Calculated properties

At the PBEsol level, Zr2MnIr2CuAl2 [No. 42] shows a D(E) averaged from about 0.4 eV below to about 0.4 eV above E_F of 0.547 states/eV per atom and an energy relative to the P-4m2 ordering with 100% unlike pairs of 50.23 meV/atom.
According to HSE06 + spin-orbit coupling, mobile electrons in RbMo3Se3 [No. 176] has a max. power factor/τ (T = 600 K) of 9.9 ×10¹⁰ W/(m K² s) and a max. power factor/τ (T = 900 K) of 10 ×10¹⁰ W/(m K² s).
According to HSE06, the (101) surface of ScCuOS [P4/nmm] (16.5 Å film) has an E_vac − E_CBM of 2.75 eV.
At the r²SCAN level, Ca4ZnO5 [I4] shows an electron band mass of 0.45 mₑ.
According to r²SCAN+rVV10, PtSbS4 [No. 12] has a mean imaginary dielectric constant ε₂ due to interband transitions at wavelengths of 800 to 2500 nm of 4.7.
At the PET-OMAD-S (machine-learned potential) level, hexagonal K3Bi [P63/mmc] shows a V/N of 44.0 Å³/atom. Measurements on it find a volume of 45.17 Å³/atom (diffraction).
At the r²SCAN+rVV10 with HSE06 band edges level, a La-on-Sr substitution (La_Sr) in Sr2MgBiSb [No. 36] (site 4a at 0 0.03 0, in the growth that favours it most) shows a defect formation enthalpy with the Fermi energy at midgap of 0.19 eV.
According to PBEsol, TmAuGe [No. 186] has a magnetic moment per atom of 0.49 Bohr magnetons per atom.